The electron affinity of yttrium is 0.31 eV. Zirconium has an electron affinity of 0.43 eV. Niobium has an electron affinity of 0.92 eV. The measured electron affinity of molybdenum is 0.75 eV.